{"formula": "Bi1 Ca2 Nb1 O6", "sg": "No. 146", "xc": "HSE06 hybrid DFT", "computed minimum direct band gap [eV]": 4.073, "50th-percentile optical transition energy [eV]": 7.746}
{"formula": "PbCdSe2", "sg": "P3m1", "case": "at 8 GPa", "xc": "TM", "computed minimum direct band gap [eV]": 0.935}
{"formula": "O6 Si1 Sn2 Ti1", "sg": "No. 146", "case": "on the lattice of Sn2HfSiO6", "xc": "HSE06 hybrid DFT", "computed minimum direct band gap [eV]": 2.353}
{"formula": "Br7 I1 Mg2 Ta2", "sg": "No. 8", "case": "on the lattice of Mg2V2IBr7", "xc": "HSE06+D3(BJ)", "remark": "doubtful", "computed minimum direct band gap [eV]": 0.589}
{"formula": "Cd1 K1 Li1 O2", "sg": "No. 12", "xc": "HSE06 hybrid DFT", "computed minimum direct band gap [eV]": 2.667}
{"formula": "TiSiC2", "sg": "R3m", "case": "at 6 GPa", "xc": "HSEsol", "computed minimum direct band gap [eV]": 2.217}
{"formula": "beryllium monoxide (BeO)", "sg": "No. 216", "case": "+1% biaxial strain in the (110) plane", "xc": "HSE06 hybrid DFT", "computed minimum direct band gap [eV]": 9.242, "experiment": "unstrained BeO (wurtzite, P63mc): band gap = 10.6 eV"}
{"formula": "rhombohedral lanthanum gallium oxide", "sg": "No. 167", "case": "+3.6% biaxial strain in the (0001) plane, other dimensions held", "xc": "TASK", "computed minimum direct band gap [eV]": 4.541, "experiment": "unstrained LaGaO3 (orthorhombic perovskite, Pnma): band gap = 4.4 eV"}
{"formula": "Ag1 Cu1 S4 Si1 Zn1", "sg": "No. 82", "xc": "r2SCAN meta-GGA", "computed minimum direct band gap [eV]": 1.538}
{"formula": "Li1 Pb1 Rh1 Ti1", "sg": "No. 216", "case": "+1% uniaxial strain along [001], other dimensions held", "xc": "HSE06 hybrid DFT", "computed minimum direct band gap [eV]": 1.950}
{"formula": "strontium dioxide (SrO2)", "case": "(100)-oriented film, about 10 Å thick, with S for the outermost O", "xc": "optB86b-vdW", "computed minimum direct band gap [eV]": 1.801}
{"formula": "wurtz-kesterite CZSiS", "case": "-0.75% biaxial strain in the (001) plane", "xc": "HSE06 hybrid DFT", "computed minimum direct band gap [eV]": 3.124, "experiment": "unstrained Cu2ZnSiS4 (wurtz-stannite, Pmn21): smallest direct gap = 3.39 eV (single crystal, E perpendicular to c, extrapolated to 0 K, piezoreflectance)"}
{"formula": "Al1 As1 H1 Na1", "sg": "No. 186", "case": "+1% uniaxial strain along [11-20]", "xc": "GW (G0W0 from r2SCAN)", "computed minimum direct band gap [eV]": 3.793}
{"formula": "As2 Cu1 Ga3 Se2", "sg": "No. 115", "case": "on the lattice of CuAl3As2Se2", "xc": "N12-SX", "computed minimum direct band gap [eV]": 1.042}
{"formula": "Al1 As4 In3", "sg": "No. 156", "case": "+1.5% biaxial strain in the (0001) plane, other dimensions held", "xc": "HSE06 hybrid DFT", "computed minimum direct band gap [eV]": 0.683, "strain energy per atom [meV/atom]": 5.508, "mean in-plane stress σ∥ (positive = tensile) [GPa]": 2.106}
{"formula": "Br4 I2 K2 Ti1", "sg": "No. 12", "xc": "M08-HX", "computed minimum direct band gap [eV]": 5.132}